First-principles data

r2SCAN meta-GGA predicts that the neutral Va_La defect in antiperovskite La3InO (space group Pm-3m) (40-atom supercell, elemental reference states) has an E_form of 1.5 eV.
r2SCAN with spin–orbit coupling gives hexagonal Pd2Si (remark: The undoped crystal's own electrons and holes change the coefficient by 10 μV/K or more up to 10²¹ per cm³ at 300 K, up to 10²¹ at 600 K and up to 10²¹ at 900 K, and the second set's often at heavier doping and lower temperature too. Those values hang on the overlap, and on giving electrons and holes the same relaxation time. HSE06 gives these bands no gap) an intrinsic Seebeck coefficient at 300 K of 5 μV K⁻¹, an intrinsic Seebeck coefficient at 600 K of 11 μV K⁻¹ and an intrinsic Seebeck coefficient at 900 K of 16 μV K⁻¹.
MACE-MPA-0 (machine-learned potential) predicts that the Bi_Mn defect in rock-salt MnN (site fraction 1/16) (remark: not the ground state) has an energy of substitution of 4.7 eV.
r2SCAN meta-GGA predicts that orthorhombic PbBi2NpO8 (space group Cmmm) has a density of states at the Fermi level with spin-orbit coupling of 0.28 per eV per atom.
r2SCAN meta-GGA predicts that tetragonal Rh3Ir (space group P4/mmm) has a real part of the dielectric constant at a wavelength of 633 nm of -37 and an absorptive part ε2 of the complex permittivity for 633 nm light of 36.
r2SCAN meta-GGA gives monoclinic Mg6Zn5 (space group C2/m) an interband part of Im ε(ω) at a photon energy of 0.5 eV of 136, an interband part of Im ε(ω) at a photon energy of 0.75 eV of 93, an interband part of Im ε(ω) at a photon energy of 1 eV of 70, an interband part of Im ε(ω) at a photon energy of 1.25 eV of 48, an interband part of Im ε(ω) at a photon energy of 1.5 eV of 32 and an interband part of Im ε(ω) at a photon energy of 2 eV of 18.
r2SCAN meta-GGA gives LaGa2AlS6 (space group C2/c) a band gap pressure coefficient of 13.2 meV/GPa, a computed V(dE_g/dV) of -0.55 eV and a bulk modulus under hydrostatic loading of 41.6 GPa.
r2SCAN meta-GGA gives monoclinic Ag2Hf(BO3)2 (space group C2/m) an energy separation between the two highest valence bands of 0.05 eV.
perturbation theory (r2SCAN) predicts that tetragonal HgAs2 (space group P43212) (temperature: 600, bands: hse06, carriers: electrons, doping: 19) has an optical dielectric constant (AMSET input) of 14.4.
r2SCAN meta-GGA gives orthorhombic ordered NiRhGe0.5Si0.5 (space group Pmc21) an absorptive part ε2 of the interband dielectric function averaged from 800 to 2500 nm of 33.
r2SCAN meta-GGA gives orthorhombic Ta3W (space group Immm) a resistivity ρ at 300 K of 12 uOhm cm.
r2SCAN meta-GGA predicts that tetragonal SmScSi (space group I4/mmm) has a phonon free energy at 50 K of 31 meV atom⁻¹, a phonon free energy at 100 K of 27 meV atom⁻¹, a phonon free energy at 200 K of 9 meV atom⁻¹, a phonon free energy at 298 K of -21 meV atom⁻¹, a phonon free energy at 600 K of -154 meV atom⁻¹ and a phonon free energy at 1000 K of -390 meV atom⁻¹.
PBE+D3 gives tetragonal Mo5Si3 (space group I4/mcm) a volume per atom of 14 Å^3/atom. In the lab, it shows a volume of 14.17 Å³/atom (diffraction).
r2SCAN+rVV10 predicts that NaPbLaCl6 (space group P-31c) has a magnitude of the Cl quadrupole coupling constant of 11.3 MHz and a Cl NQR frequency ν_NQR (highest line) of 5.98 MHz.
r2SCAN meta-GGA gives tetragonal HfTiRuRh (space group P4mm) a principal EFG component Vzz at the Hf site of 2.50 ×10²¹ V/m², a η of the EFG at Hf of 0.00, a magnitude of the Hf quadrupole coupling constant of 204 MHz, a Hf NQR frequency ν_NQR (highest line) of 43.6 MHz, a principal EFG component Vzz at the Ti site of 0.10 ×10²¹ V/m² and a η of the EFG at Ti of 0.00.
r2SCAN+rVV10 predicts that a-Zr–Hf–O–N (28 at.% Zr, 10.4 at.% Hf, 31.4 at.% O and 30.2 at.% N) (remark: a learned potential made the glass) has a material density of 6.732 g cm⁻³, a Young modulus of 145.068 GPa, an average coordination number of the cations of 5.948, an average bond length d_avg of 2.151 angstrom and a formation energy relative to the pure elements of -2.660 eV per atom.